* CsGd(CO3)2 (P-1, no. 2): r2SCAN gap slope with pressure 82.5 meV/GPa, calculated gap slope with log volume -4.03 eV, calculated least direct gap slope with log volume -4.05 eV, log moment slope with log volume 0.00, hydrostatic bulk modulus 48.8 GPa
* YCuAu4Zn2 (R-3m): r2SCAN shear modulus 28.5 GPa, Young's modulus 78.7 GPa, Poisson ratio 0.38, density 12.6 g/cm³, hydrostatic bulk modulus 109 GPa, universal anisotropy index 2.9
* TbIrIn (P-62m, no. 189): r2SCAN (remark: 4f levels left out) calculated band gap with spin-orbit coupling 0.00 eV
* cubic perovskite cesium tribromogermanate (221) surface, terminated by half a plane of GeBr2 over CsBr, from the bulk band edges: r2SCAN+rVV10 surface electron affinity 3.7 eV
* MnPS3 (C2/m), (011) surface, ending in half a plane of S over half a plane of S, MnP, half a plane of S and 2 S: r2SCAN+rVV10 surface energy 0.4 J/m²
* C4H12Cu3N20 (P-1, no. 2): r2SCAN+rVV10 volume 10 Å³ per atom; vs experimental value: volume 11.12 Å³/atom (296 K, diffraction)
* UH8C14O6 (C2/m, no. 12): HSE06 calculated least direct gap 2.94 eV, calculated band gap with spin-orbit coupling 2.68 eV, calculated least direct gap with spin-orbit coupling 2.75 eV
* BaPd(PO4)2 (C2/m, no. 12): r2SCAN elastic constant (C11) 107 GPa, elastic constant (C12) 41.5 GPa, elastic constant (C13) 26.9 GPa, elastic constant (C22) 213 GPa, elastic constant (C23) 79.0 GPa, elastic constant (C33) 130 GPa